First-principles data

We ran r²SCAN on Y2ScAg [Imm2] and found that its distance to the convex hull is 62 meV atom⁻¹, its cohesive energy E_c is 3.89 eV/atom, its D(E_F) is 1.32 per eV per atom, its unrenormalized Sommerfeld coefficient γ_0 is 12.44 mJ/(mol K²) and its crystal density is 5.18 g/cm³. We ran r²SCAN on VCo4Ga5 [P4/mmm, tetragonal] and found that its distance to the convex hull is 58 meV atom⁻¹, its cohesive energy E_c is 3.97 eV/atom, its D(E_F) is 0.24 per eV per atom, its unrenormalized Sommerfeld coefficient γ_0 is 5.6 mJ/(mol K²) and its crystal density is 8.62 g/cm³. We ran r²SCAN on Hf3Ru [Immm, orthorhombic] and found that its distance to the convex hull is 61 meV atom⁻¹, its cohesive energy E_c is 6.72 eV/atom, its D(E_F) is 0.82 per eV per atom, its unrenormalized Sommerfeld coefficient γ_0 is 7.76 mJ/(mol K²), its crystal density is 13.59 g/cm³ and its formation energy with SOC is -0.377 eV/atom. When Ga2O3-doped Ta2O5 glass (6 mol% Ga2O3) is calculated with r2SCAN+rVV10 (remark: a learned potential made the glass), the S_vib at room temperature is 2.48 k_B per atom and the ZPVE is 71.4 meV atom⁻¹. When Sr2Pd2Ge3 [Cmcm, orthorhombic] is calculated with r²SCAN, the distance to the convex hull is 95 meV atom⁻¹, the cohesive energy E_c is 4.01 eV/atom, the D(E_F) is 0.43 per eV per atom, the unrenormalized Sommerfeld coefficient γ_0 is 7.07 mJ/(mol K²) and the crystal density is 6.68 g/cm³. We ran r²SCAN on W74N21Al5 glass (remark: a learned potential made the glass) and found that its S_vib at room temperature is 3.72 k_B per atom and its ZPVE is 43.2 meV atom⁻¹. When Co4PtCu4 [I4/mmm, tetragonal] is calculated with PBEsol+DMFT, the electronic specific-heat coefficient γ is 179.73 mJ/(mol K²). We ran r²SCAN on RbRh4O8 [C2/m] and found that its distance to the convex hull is 0.0 meV atom⁻¹, its cohesive energy E_c is 4.60 eV/atom, its D(E_F) is 0.27 per eV per atom, its unrenormalized Sommerfeld coefficient γ_0 is 8.3 mJ/(mol K²) and its crystal density is 6.67 g/cm³. We ran r²SCAN on Sc6Ir5Au [Cmmm, orthorhombic] and found that its distance to the convex hull is 35 meV atom⁻¹, its cohesive energy E_c is 6.31 eV/atom, its D(E_F) is 0.39 per eV per atom, its unrenormalized Sommerfeld coefficient γ_0 is 11.0 mJ/(mol K²), its crystal density is 11.6 g/cm³ and its formation energy with SOC is -1.036 eV/atom. When Yb5Si4 [Pnma, orthorhombic] is calculated with r²SCAN, the distance to the convex hull is 0.0 meV atom⁻¹, the cohesive energy E_c is 3.91 eV/atom, the D(E_F) is 2.20 per eV per atom, the unrenormalized Sommerfeld coefficient γ_0 is 46.71 mJ/(mol K²), the crystal density is 7.76 g/cm³ and the formation energy with SOC is -0.746 eV/atom. Experimentally, it has a formation enthalpy of -478.8 kJ/mol, or -0.5514 eV/atom (298 K, Knudsen effusion mass spectrometry and weight loss). When Hf3Fe8Ir [R3m, rhombohedral] is calculated with r²SCAN, the distance to the convex hull is 50 meV atom⁻¹, the cohesive energy E_c is 5.55 eV/atom, the D(E_F) is 0.65 per eV per atom, the unrenormalized Sommerfeld coefficient γ_0 is 18.5 mJ/(mol K²), the crystal density is 11.62 g/cm³ and the formation energy with SOC is -0.262 eV/atom. When BiZn2VO6 [P-1] is calculated with r²SCAN, the constant-volume heat capacity at 50 K is 44 J/(mol K), the constant-volume heat capacity at 100 K is 97 J/(mol K), the constant-volume heat capacity at 200 K is 161 J/(mol K), the constant-volume heat capacity at 298 K is 195 J/(mol K), the constant-volume heat capacity at 600 K is 231 J/(mol K) and the constant-volume heat capacity at 1000 K is 242 J/(mol K). When CaAl2As2 [R-3m, rhombohedral] is calculated with PET-OMAD-S (machine-learned potential), the entropy S at T = 298.15 K is 150.10 J/(mol K). When Y2ScMg6 [P6/mmm, hexagonal] is calculated with r²SCAN, the distance to the convex hull is 42 meV atom⁻¹, the cohesive energy E_c is 2.55 eV/atom, the D(E_F) is 0.83 per eV per atom, the unrenormalized Sommerfeld coefficient γ_0 is 17.64 mJ/(mol K²) and the crystal density is 2.69 g/cm³. When In2CoNiSb2 [R3m, rhombohedral] (+0.5% biaxial strain in the (10-10) plane) is calculated with PBEsol+DMFT, the electronic specific-heat coefficient γ is 5.796 mJ/(mol K²). We ran r²SCAN on TiCo3B2 [P6/mmm, hexagonal] and found that its distance to the convex hull is 189 meV atom⁻¹, its cohesive energy E_c is 5.58 eV/atom, its D(E_F) is 0.44 per eV per atom, its unrenormalized Sommerfeld coefficient γ_0 is 6.18 mJ/(mol K²) and its crystal density is 7.10 g/cm³. We ran r²SCAN on Mn3Pd7Cu2 [Fmmm, orthorhombic] and found that its distance to the convex hull is 31 meV atom⁻¹, its cohesive energy E_c is 4.19 eV/atom, its D(E_F) is 0.35 per eV per atom, its unrenormalized Sommerfeld coefficient γ_0 is 9.8 mJ/(mol K²) and its crystal density is 9.99 g/cm³. We ran r²SCAN on AgCu2SbS4 [I-42m, tetragonal] and found that its constant-volume heat capacity at 50 K is 68.8 J/(mol K), its constant-volume heat capacity at 100 K is 121.6 J/(mol K), its constant-volume heat capacity at 200 K is 170.4 J/(mol K), its constant-volume heat capacity at 298 K is 184.8 J/(mol K), its constant-volume heat capacity at 600 K is 196.0 J/(mol K) and its constant-volume heat capacity at 1000 K is 198.4 J/(mol K). We ran r²SCAN on Co3Rh3Pt2 [Pmmm] and found that its distance to the convex hull is 29 meV atom⁻¹, its cohesive energy E_c is 5.28 eV/atom, its D(E_F) is 0.90 per eV per atom, its unrenormalized Sommerfeld coefficient γ_0 is 16.88 mJ/(mol K²), its crystal density is 13.59 g/cm³ and its formation energy with SOC is -0.049 eV/atom. We ran r2SCAN+rVV10 on La2O3-SiO2-ZrO2 glass (41.8 mol% La2O3 and 15.6 mol% ZrO2, balance SiO2) (remark: a learned potential made the glass) and found that its S_vib at room temperature is 2.61 k_B per atom and its ZPVE is 69.1 meV atom⁻¹. We ran r2SCAN+rVV10 on Te51Sb18Se17Ge14 glass (remark: a learned potential made the glass) and found that its S_vib at room temperature is 5.71 k_B per atom and its ZPVE is 20.1 meV atom⁻¹. We ran PBEsol+DMFT on the Fe4GaAl5 (110) surface [P4/mmm, tetragonal] (6.2 Å film) and found that its electronic specific-heat coefficient γ is 137.4 mJ/(mol K²). When RbZn2(BO3)Cl2 [R32, rhombohedral] is calculated with r²SCAN, the vibrational entropy at 50 K is 41.4 J/(mol K), the vibrational entropy at 100 K is 100.8 J/(mol K), the vibrational entropy at 200 K is 191.7 J/(mol K), the vibrational entropy at 298 K is 256.5 J/(mol K), the vibrational entropy at 600 K is 389.7 J/(mol K) and the vibrational entropy at 1000 K is 496.8 J/(mol K). When SrCa2Au6 [Immm, orthorhombic] is calculated with r²SCAN, the distance to the convex hull is 68 meV atom⁻¹, the cohesive energy E_c is 3.65 eV/atom, the D(E_F) is 0.29 per eV per atom, the unrenormalized Sommerfeld coefficient γ_0 is 6.21 mJ/(mol K²), the crystal density is 10.51 g/cm³ and the formation energy with SOC is -0.692 eV/atom. When ScNi8In3 [P3m1, trigonal] is calculated with r²SCAN, the distance to the convex hull is 72 meV atom⁻¹, the cohesive energy E_c is 4.24 eV/atom, the D(E_F) is 0.80 per eV per atom, the unrenormalized Sommerfeld coefficient γ_0 is 22.8 mJ/(mol K²) and the crystal density is 8.83 g/cm³. When Sr4SSe3 [P4/mmm, tetragonal] is calculated with GGA-PBEsol, the C_p at room temperature is 196.72 J/(mol K), the entropy S at T = 298.15 K is 312.72 J/(mol K), the direction-averaged n(0) is 2.298 and the birefringence (n_e − n_o) is -0.005. When indium monobismuthide (InBi) [Immm, orthorhombic] is calculated with r2SCAN+rVV10, the distance to the convex hull is 35 meV atom⁻¹, the cohesive energy E_c is 2.60 eV/atom, the D(E_F) is 0.41 per eV per atom, the unrenormalized Sommerfeld coefficient γ_0 is 1.94 mJ/(mol K²), the crystal density is 9.17 g/cm³ and the formation energy with SOC is -0.007 eV/atom. When SrIn8Bi6 [R-3, rhombohedral] is calculated with r2SCAN+rVV10, the distance to the convex hull is 64 meV atom⁻¹, the cohesive energy E_c is 2.68 eV/atom, the D(E_F) is 0.44 per eV per atom, the unrenormalized Sommerfeld coefficient γ_0 is 15.5 mJ/(mol K²), the crystal density is 7.66 g/cm³ and the formation energy with SOC is -0.100 eV/atom. We ran r²SCAN on YPd3AuB [P6/mmm] and found that its distance to the convex hull is 16 meV atom⁻¹, its cohesive energy E_c is 4.99 eV/atom, its D(E_F) is 0.37 per eV per atom, its unrenormalized Sommerfeld coefficient γ_0 is 5.28 mJ/(mol K²), its crystal density is 10.46 g/cm³ and its formation energy with SOC is -0.654 eV/atom. When Sb10S3 [R-3m, rhombohedral] is calculated with r2SCAN+rVV10, the distance to the convex hull is 54 meV atom⁻¹, the cohesive energy E_c is 2.93 eV/atom, the D(E_F) is 0.08 per eV per atom, the unrenormalized Sommerfeld coefficient γ_0 is 2.5 mJ/(mol K²), the crystal density is 5.94 g/cm³ and the formation energy with SOC is -0.065 eV/atom. We ran PBEsol+DMFT on palladium (Pd) [R-3m, rhombohedral] and found that its electronic specific-heat coefficient γ is 7.947 mJ/(mol K²). When Pd (Fm-3m) is measured, the Sommerfeld coefficient is 9.42 mJ/(mol K²) (low-temperature calorimetry). When Fe3B4 [Immm, orthorhombic] is calculated with r²SCAN, the distance to the convex hull is 72 meV atom⁻¹, the cohesive energy E_c is 5.69 eV/atom, the D(E_F) is 0.26 per eV per atom, the unrenormalized Sommerfeld coefficient γ_0 is 4.34 mJ/(mol K²) and the crystal density is 6.46 g/cm³.